Rb2MnCl5 (No. 107) was studied in HSE06, where its maximum absolute site-projected moment within Mn spheres equals 3.69 Bohr magnetons. Within HSE06, ScPdIn (No. 63) (remark: doubtful: it includes the strain energy of another functional's geometry) is found to have a ΔHf of -0.84 eV atom⁻¹. Within r2SCAN, Rh2TiGa (C2/m) is found to have a theoretical density of 9.53 g/cm³, an energy above the convex hull of competing phases of 67 meV/atom, an atomization energy per atom of 5.49 eV atom⁻¹ and a density of states at the Fermi energy of 0.26 per eV per atom. Within r2SCAN+rVV10, RbLiBrCl (No. 63) is found to have an average net Bader charge per Rb atom of 0.85 e, an average net Bader charge per Li atom of 0.90 e, an average net Bader charge per Br atom of -0.87 e and an average net Bader charge per Cl atom of -0.88 e. Within r2SCAN+rVV10, NaMgSb (No. 129) is found to have an elastic constant C11 of 70.1 GPa, an elastic constant C12 of 5.3 GPa, an elastic constant C13 of 16.3 GPa, an elastic constant C33 of 56.9 GPa, an elastic constant C44 of 14.9 GPa and an elastic constant C66 of 13.6 GPa. Within r2SCAN, WAl4 (No. 8) is found to have a vibrational free energy F_vib at T = 50 K of 46 meV/atom, a vibrational free energy F_vib at T = 100 K of 44 meV/atom, a vibrational free energy F_vib at T = 200 K of 32 meV/atom, a vibrational free energy F_vib at T = 298 K of 11 meV/atom, a vibrational free energy F_vib at T = 600 K of -94 meV/atom and a vibrational free energy F_vib at T = 1000 K of -291 meV/atom. CaGeO3 (C2/c) was studied in HSE06, where its theoretical electronic band gap equals 5.14 eV. In the lab, WS2 (P63/mmc) shows a thermal conductivity of 53 W/(m K) (bilayer), a thermal conductivity of 124 W/(m K) (in the basal plane, 295 K) and a thermal conductivity of 2.9 W/(m K) (along c, 295 K, frequency-domain thermoreflectance). Within rev-vdW-DF2, 2H-tungsten(IV) sulfide is found to have a lowest optical phonon frequency at Γ (imaginary shown as negative) of 26.43 cm⁻¹, a Tr(κL)/3 at room temperature of 125.8 W m-1 K-1, an in-plane (⊥ c) lattice thermal conductivity at room temperature of 187.2 W m-1 K-1, a κL,c(300 K) of 3.112 W m-1 K-1 and an orientation-averaged phonon thermal conductivity at room temperature for isotopically pure material of 176.8 W m-1 K-1. Within r2SCAN+rVV10, Pnma Sb2S3(100) grown on C2/c V2Se9(110) is found to have a separation work of 0.24 J/m2, a minimum atom–atom distance between film and substrate of 2.45 Å and an interfacial dipole energy of -0.36 eV. Lu2MnIr4As3 (No. 115) was studied in SevenNet-l3i5 (machine-learned potential) (remark: not the ground state; doubtful: it relaxed to a cell whose proportions differ from the given one's by over 8%), where its lowest optical phonon frequency at Γ (imaginary shown as negative) equals 36.63 cm⁻¹. Within r2SCAN, an Al–N defect pair (Al_Ti–N_O) in anatase titanium(IV) oxide (remark: Al_Ti–N_O(+6) may not be converged) is found to have a (+4/+6) thermodynamic transition level above the valence band edge of 1.04 eV. Within HSE06 + SOC, positive charge carriers (holes) in CuBe2GaSe4 (No. 121) is found to have a thermoelectric power at 600 K and a carrier density of 1e+18 cm⁻³ of 599 μV/K, a thermoelectric power at 600 K and a carrier density of 1e+19 cm⁻³ of 404 μV/K, a thermoelectric power at 600 K and a carrier density of 1e+20 cm⁻³ of 229 μV/K and a thermoelectric power at 600 K and a carrier density of 1e+21 cm⁻³ of 103 μV/K. Within r2SCAN, SrIr4In8 (I4/mmm) is found to have a 5d orbital population per Ir atom (occupied states) of 8.2, a band center ε_5d − EF of occupied Ir states of -2.44 eV, a 5s orbital population per In atom (occupied states) of 1.0, a band center ε_5s − EF of occupied In states of -6.29 eV, a 5p orbital population per In atom (occupied states) of 2.1 and a band center ε_5p − EF of occupied In states of -3.83 eV. Mg4NiPd (No. 123) was studied in r2SCAN, where its compression modulus equals 64 GPa. Within r2SCAN+U, Mg14MnCrO16 (No. 47) is found to have an elastic constant C11 of 287 GPa, an elastic constant C12 of 105 GPa, an elastic constant C13 of 117 GPa, an elastic constant C22 of 316 GPa, an elastic constant C23 of 91.0 GPa and an elastic constant C33 of 265 GPa. Y2Pd4CuAs3 (No. 115) was studied in r2SCAN, where its volume-specific absorption cross-section σ_abs/V of a small sphere in H₂O (400–700 nm) equals 19 μm²/μm³ and its volume-specific absorption cross-section σ_abs/V of a small sphere in H₂O (700–1350 nm) equals 7.2 μm²/μm³.